[r²SCAN+U ΔSCF, scaled to measurement] BaGeO3 [P212121]: predicted lowest Ce³⁺ 4f → 5d excitation energy = 3.76 eV
[PBEsol ΔSCF, scaled to measurement] langasite-type La₃Ga₅HfO₁₄: predicted lowest Ce³⁺ 4f → 5d excitation energy = 3.57 eV
[PBEsol ΔSCF, scaled to measurement] Ba₂Ca₃Si₂N₆ [C2/m]: predicted lowest Ce³⁺ 4f → 5d excitation energy = 1.83 eV